r²SCAN+U+rVV10 run on Fr3Mn2F9 (C2) finished: V/N = 18.4 Å^3/atom
r²SCAN+U run on NaCuNiF6 (P2_1) finished: enthalpy of formation = -2.18 eV per atom
r²SCAN+rVV10 run on ThI2Br2 (P4bm) finished: total magnetic moment per atom = 0.00 μ_B/atom
rSCAN run on antifluorite potassium hexabromoplatinate finished: calculated band gap = 1.08 eV
r²SCAN+rVV10 run on Ti4Cd9Ga3 (P4/mmm) (remark: the magnetic order is undecided) finished: maximum local moment m_max = 0.33 Bohr magnetons, magnetization = 0.00 T, spin polarization ratio at the Fermi energy (absolute value) = 0.0 %, energy of the lowest non-ferromagnetic order relative to the ferromagnetic state = -2 meV per magnetic atom
phonons alone in PBEsol, at 300 K run on BaRh2Si2 (I4/mmm) finished: electron MFP at room temperature = 15.2 nm
PBE run on PrCo4B3 (P4/nbm) finished: shear modulus = 76 GPa, Young modulus = 197 GPa
r2SCAN run on SrRh2Ge2 (P4/nmm) finished: total magnetic moment per atom = 0.00 μ_B/atom
r²SCAN+rVV10 run on Cs2AgNbS4 (Fddd) finished: V/N = 31.7 Å^3/atom [observed: volume 32.21 Å³/atom (diffraction)]
PBE run on vacancy-ordered double perovskite rubidium hexaiodotellurate (P4/mnc) finished: V/N = 46.9 Å^3/atom
r²SCAN+rVV10 run on BaCd2TlSb3 (Imm2) finished: D_calc = 7.14 g/cm³, E_compound − E_competing phases = 23 meV/atom, cohesive energy of the solid = 2.70 eV per atom
PBEsol+DMFT at 600 K, paramagnetic run on CrVO3F (Amm2), double counting: following, kelvin: 600 finished: paramagnetic DMFT band gap = 0.4 eV, largest screened local moment along one axis from paramagnetic DMFT = 2.9 Bohr magnetons, max. local √⟨m_z²⟩ (DMFT) = 3.04 Bohr magnetons
r2SCAN run on KAg2BaTe4 (I4mm) finished: total magnetic moment per atom = 0.00 μ_B/atom
r²SCAN+rVV10 run on LaCl (P63/mmc) finished: V/N = 26.1 Å^3/atom
r²SCAN+D4 run on Hg5Al2Br8 (P-1) finished: enthalpy of formation = -0.83 eV per atom
r2SCAN run on nitratine (NaNO3) (R-3c) finished: D_calc = 2.32 g/cm³, E_compound − E_competing phases = -249 meV/atom, cohesive energy of the solid = 3.88 eV per atom [observed: density 2.27 g/cm³ (soda nitre, specific gravity), cohesive energy 1795.4 kJ/mol, or 3.7216 eV per atom (enthalpy of atomisation at 298 K)]